Compound & Symmetry & Case & measured & Theory & Remark & Result \\
\hline
monoclinic SrAs$_{2}$O$_{4}$ & C2 & (40$\bar{1}$) facet, As termination above O, O, O, As, Sr, O and As, from the bulk band edges & - & hybrid DFT (HSE06) & - & valence band maximum below the vacuum level 6.7 eV \\
hexagonal HfNiIr & P6$_{3}$/mmc & - & - & DFT (r2SCAN) & - & N(E$_{F}$) with SOC 0.55 per eV per atom; cohesive energy with SOC 6.43 eV per atom \\
Ag2Pt3Zn & P4/mmm & - & - & hybrid DFT (HSE06) & - & density of states N(E) averaged over approximately E$_{F}$ ± 0.2 eV 0.275 states/eV per atom; Voigt–Reuss–Hill shear modulus 46.88 GPa; polycrystalline Young's modulus (Hill) 128.5 GPa; single-crystal elastic constant C11 275.4 GPa; single-crystal elastic constant C12 94.40 GPa; single-crystal elastic constant C13 141.8 GPa \\
orthorhombic LaMnNi$_{4}$ & Cmmm & - & - & DFT (r2SCAN) & - & color coordinate L* 80; a* 2; CIE b* 1; chroma in the CIE L*a*b* colour space 2 \\
tetragonal Ca$_{2}$CuIn$_{6}$Sn$_{2}$ & P4/mmm & - & - & DFT (r2SCAN) & - & Im ε$_{inter}$ at ħω = 0.5 eV 116; Im ε$_{inter}$ at ħω = 0.75 eV 73; Im ε$_{inter}$ at ħω = 1 eV 57; Im ε$_{inter}$ at ħω = 1.25 eV 39; Im ε$_{inter}$ at ħω = 1.5 eV 31; Im ε$_{inter}$ at ħω = 2 eV 23 \\
Ho-211 (BaHo$_{2}$CuO$_{5}$) & - & - & a = 12.182, b = 5.663, c = 7.134 Å (diffraction, on the paper's own axes) & DFT (PBE) & - & unit-cell parameter a 12.188 Å; lattice constant b 5.676 Å; lattice constant c 7.204 Å \\
amorphous In85Sn8Al7 oxide & - & - & - & r2SCAN+rVV10 & a learned potential made the glass & ⟨Z*⟩ of Al 2.84 e; ⟨Z*⟩ of In 3.27 e; ⟨Z*⟩ of O -2.14 e; ⟨Z*⟩ of Sn 4.00 e \\
orthorhombic V$_{3}$CN$_{2}$ & Ima2 & - & - & DFT (r2SCAN) & - & volume 9 Å3/atom \\
orthorhombic CsMnSe$_{2}$ & Immm & - & - & r2SCAN+rVV10 shifted to the HSE06 gap & - & calculated absorption edge offset above E$_{g}$ 0.04 eV; photon energy at which the direct absorption coefficient reaches 10 μm⁻¹ 0.78 eV; direct optical absorption coefficient α at λ = 589 nm 7.3 per μm; photovoltaic efficiency limit of a 0.5 μm film from direct optical transitions 16.3 % \\
monoclinic Pd$_{3}$InSi$_{4}$ & C2/m & - & - & DFT (r2SCAN) & - & total magnetic moment per atom 0.0 Bohr magnetons per atom \\
tetragonal Cd$_{4}$SnS$_{5}$ & I4/mmm & - & - & hybrid DFT (HSE06) & - & calculated bandgap 0.0 eV \\
cubic ordered V$_{3}$Ge$_{0.5}$Si$_{0.5}$ & Pm$\bar{3}$ & - & - & PBEsol+DMFT & - & largest lasting magnetic moment of any d shell in the paramagnetic regime 0.286 μB; maximum equal-time d-shell moment 1.871 μB; quasi-particle mass in units of the bare band mass 1.297 \\
orthorhombic BiIn$_{2}$Te$_{3}$ & Immm & - & - & r2SCAN+rVV10 & - & Fermi-level DOS projected onto Bi 6s orbitals (per eV per Bi atom) 0.015; Fermi-level DOS projected onto Bi 6p orbitals (per eV per Bi atom) 0.44; Fermi-level DOS projected onto In 5s orbitals (per eV per In atom) 0.38; Fermi-level DOS projected onto In 5p orbitals (per eV per In atom) 0.15; Fermi-level DOS projected onto Te 5s orbitals (per eV per Te atom) 0.031; Fermi-level DOS projected onto Te 5p orbitals (per eV per Te atom) 0.37 \\
zircon-type TmPO$_{4}$ & - & - & C44 = 67 GPa (zircon, earlier measurement), C66 = 16 GPa (zircon, earlier measurement) & HSEsol & - & single-crystal elastic constant C33 417 GPa; single-crystal elastic constant C44 88.7 GPa; single-crystal elastic constant C66 23.0 GPa \\
Au8Ga2Si & C2/m & - & - & DFT (r2SCAN) & - & Fermi-level density of states 0.27 per eV per atom \\
monoclinic LiGeSbTe$_{3}$ & P2$_{1}$/m & - & - & hybrid DFT (HSE06) & - & volume 28 Å3/atom \\
trigonal Rb$_{2}$Zr(PO$_{4}$)$_{2}$ & P$\bar{3}$ & - & - & DFT (r2SCAN) & - & ab-plane effective electron mass 2.2 m0 \\
monoclinic Y$_{2}$IrO$_{6}$ & P2$_{1}$/c & - & - & DFT (r2SCAN) & - & maximum local magnetic moment 1.14 μB; magnetic polarization J 0.00 T; energy of the lowest non-ferromagnetic order relative to the ferromagnetic state -30 meV per magnetic atom \\
junction between SrSnO$_{3}$ and KNbO$_{3}$ (substrate: SrSnO$_{3}$(001)) & - & - & - & a dielectric-dependent hybrid with spin–orbit coupling & - & VBO (first layer relative to the second layer) -0.734 eV; calculated bandgap of the first layer 4.281 eV; calculated bandgap of the second layer 2.796 eV \\
Mg5In2Sn2 & C2/m & - & - & DFT (r2SCAN) & - & In-site V$_{zz}$ -6.85 ×10²¹ V/m²; η of the EFG at In 0.58; absolute value of the nuclear quadrupole coupling constant of indium 128 MHz; max. NQR freq. (In) 20.7 MHz; Sn-site V$_{zz}$ -5.06 ×10²¹ V/m²; η of the EFG at Sn 0.66 \\
33R-SiC & - & for T = 300 K & SiC (phase not stated): thermal conductivity = 5 W/(cm K) & DFT (r2SCAN) & - & lattice thermal conductivity (k$_{L}$) 350 W m-1 K-1; isotopically pure κ$_{ph}$ 390 W m-1 K-1; κ$_{L}$ at 100 nm grain size 86 W m-1 K-1; lattice heat diffusivity 160 mm²/s; constant-volume heat capacity 2.14 MJ/(m³ K); heat-capacity-weighted anharmonic phonon linewidth as a percentage of frequency 0.14 \\
cubic Sr$_{4}$Al$_{6}$PoO$_{12}$ & I$\bar{4}$3m & - & - & DFT (r2SCAN) & - & energy above the convex hull 0.0 meV per atom; atomization energy per atom 6.03 eV per atom; calculated density 3.63 g/cm³; ΔH$_{f}$ (incl. SOC) -3.200 eV per atom \\
tetragonal Sr$_{4}$Ti$_{3}$O$_{10}$ & I4/mmm & +0.5% (001) biaxial strain & - & AM05 & - & strain energy per atom 0.509 meV per atom; average in-plane stress (σ$_{xx}$ + σ$_{yy}$)/2 (tensile > 0) 1.551 GPa \\
orthorhombic Co$_{3}$(BO$_{3}$)$_{2}$ & P2$_{1}$2$_{1}$2 & - & - & hybrid DFT (HSE06) & - & size of the largest magnetic moment inside any cobalt atomic sphere 2.64 μB \\